crystal	symmetry	method	remark	bulk modulus [GPa]	experimental value
Ca6GaSn2	P-62m	r²SCAN	-	35	-
Ga2SeTe2	R-3m	LDA	-	49	Ga2SeTe2 (defect zincblende, periodic 2D vacancy structures, F-43m): bulk modulus 45 GPa (powder, 300 K, high-pressure X-ray diffraction in diamond anvil cell)
rock-salt PbSe	Fm-3m	PBE+D3	-	52	bulk modulus 48.5 GPa
AlInMgSe₄	I-4	r²SCAN+rVV10	-	36	-
barite (barium sulfate)	-	HSE06+D3	-	60	bulk modulus 54.5 GPa (barite, adiabatic)
TiV2O4	P-1	r²SCAN+U	-	166	-
W2Cu	Fmmm	EAM (force field)	doubtful: it relaxed to a cell whose proportions differ from the given one's by over 8%	190	-
Cu₂MgCaP₂	P-3m1	r²SCAN	-	85	-
RuS	P63/mmc	r²SCAN	-	199	-
AlRuMnSc	F-43m	r²SCAN	-	135	-
Al₂Au₄MnMg	R-3m	r²SCAN	-	124	-
ZnLiPtPd	I4/mmm	GGA-PBEsol	-	137	-
Co₅Ti₄Sc	P4/mmm	r²SCAN	-	146	-
ZnHg₃Se₂Te₂	R3m	Stillinger-Weber (force field)	-	48	-
Li₅SbO₅	C2/m	r²SCAN	-	103	-
Pt₂RhSc	P4/mmm	HISS	-	227	-
Ir₂Hf₂Ca	I4/mmm	MACE-MPA-0 (machine-learned potential)	-	110	-
Na₄MgS₆C₆N₆	P-31c	r²SCAN	-	14	-
Zn₃Be₃Se₅Te	P3m1	SevenNet-0 (machine-learned potential)	-	63	-
VPdSe₄	P6₃/mmc	r²SCAN	-	40	-
V₄MgS₈	P-1	r²SCAN	-	59	-
ThCo2Si2	I4/mmm	r²SCAN	-	157	-
half-Heusler SnPdTi	-	PET-OMAD-S (machine-learned potential)	-	130	-
sodium trititanate	P2₁/m	r²SCAN	-	105	-
NiNbBaLi₂Na₃As₄	P1	r²SCAN	-	37	-
SbS₂	C2/m	r²SCAN+D4	-	30	-
Sr5Ga2N4	Cmce	r²SCAN	-	57	-
wurtzite manganese monoxide	P6₃mc	r²SCAN	-	118	MnO (Fm-3m): bulk modulus 154 GPa (polycrystal, 298 K)
Fe₃Mg₄CaP₁₆O₄₈	P-1	r²SCAN+U	-	66	-
SnSc₂Se₄	Fd-3m	r²SCAN+rVV10	-	55	-
Ru₂W	Cmcm	r²SCAN	-	328	-
Hf2NbPd	P4/mmm	r²SCAN	-	148	-